Calculated properties

According to r²SCAN, the Zr-Pd-Cu-Al compound ZrPdCuAl in P6̄m2, #187 has a volume of 16 A^3/atom. At the r²SCAN level, TmAcWO6 in P312 shows a volume of 15 A^3/atom. According to r²SCANh, Mg15SnAs8N24 in P1 has a volume of 12 A^3/atom. According to r²SCAN+rVV10, C₅H₁₁Cl₂O₃V in P1̄, #2 has a volume of 10 A^3/atom. In the lab, it shows a volume of 10.75 Å³/atom (173 K, diffraction). At the MACE-MPA-0 (machine-learned potential) level, FeCoSi2 in P4/mmm shows a volume of 10 A^3/atom. At the r²SCAN level, Cs₆Ni₃P₄Sb₂ in Cmcm, #63 shows a volume of 33 A^3/atom. According to HSE, the Ir-Cu-Pd compound Ir₂Cu₂Pd in C2/m, #12 has a volume of 14 A^3/atom. According to r²SCAN+rVV10, the sodium lead indium chloride NaPb₂InCl₈ in P2/m, #10 has a volume of 28 A^3/atom.